First-principles data

r2SCAN+D4 run on SiH4 (I-42m) finished: calculated least direct gap = 7.32 eV
SevenNet-0 (machine-learned potential) run on tetragonal barium peroxide (I4/mmm, no. 139), -2.4% biaxial strain in the (001) plane finished: lowest optical phonon at the zone centre (negative if imaginary) = 151.6 cm⁻¹
DFT-r2SCAN run on TlAgF2 (P4/mmm, no. 123) finished: density = 8.03 g/cm³, energy above competing phases = 71 meV/atom, cohesive energy = 3.16 eV/atom
DFT-PBE run on alpha-hafnium finished: volume = 22.6 Å³ per atom; vs experiment: volume = 22.38 Å³/atom (diffraction)
DFT-r2SCAN run on LaLuV2O8 (I-4m2, no. 119) finished: electron effective mass = 1.22 electron masses
DFT-r2SCAN run on DyRh4In3 (Im-3m, no. 229) finished: volume = 17.1 Å³ per atom
DFT-r2SCAN run on LaWRu4Ge3 (I4mm, no. 107) finished: energy above competing phases = 6 meV/atom, states at Fermi level = 0.31 per eV per atom
r2SCAN+rVV10 run on cesium metaborate (CsBO2) (R-3c, no. 167) finished: formation energy = -2.47 eV per atom; vs experiment: formation enthalpy = -972 kJ/mol (298 K)
DFT (LDA) run on ZrScNi4Si4 (Cmmm) finished: density of states within about 0.4 eV of the Fermi level = 0.609 states/eV per atom, energy of mixing from ScNi2Si2 and ZrNi2Si2 in the I4/mmm structure = -1.304 meV/atom
PBEsol on HSE06 bands + spin-orbit coupling run on delafossite AgInO2 (R-3m) (remark: doubtful) finished: hole mobility at 300 K (in the basal plane) = 18.35 cm²/(V s), hole mobility at 300 K (along c) = 14.20 cm²/(V s), hole mobility at 300 K (in the strained plane, on average) = 18.35 cm²/(V s), hole mobility at 300 K (normal to the strained plane) = 14.20 cm²/(V s)
PET-OMAD, quasi-harmonic to first order (on a structure that the potential relaxed and DFT didn't) run on CaHgGe (P-62m) finished: mean linear thermal expansion at 300 K by a learned potential = 20.4 10⁻⁶/K, mean Grüneisen parameter at 300 K by a learned potential = 1.87, thermal expansion along a at 300 K by a learned potential = 17.5 10⁻⁶/K, thermal expansion along b at 300 K by a learned potential = 17.5 10⁻⁶/K, thermal expansion along c at 300 K by a learned potential = 26.0 10⁻⁶/K
PW91 run on Li2NbBiO6 (R3, no. 146) finished: hole mass (harmonic mean over directions) = 2.124 m_e
an optimally tuned hybrid with spin-orbit coupling run on Ga3Al2SbAs4 (Cm) finished: calculated band gap = 1.56 eV
DFT-PBEsol run on TiCoCu2 (P4mm) finished: bulk modulus = 177 GPa
DFT-r2SCAN run on Ba2V3RuAs4 (C2/m) finished: largest atomic moment = 1.58 μB, magnetisation = 0.00 T, size of the spin polarisation at Fermi level = 0.0 %
DFT-r2SCAN run on MgMn2As2 (P-3m1, no. 164) finished: formation energy = -0.55 eV per atom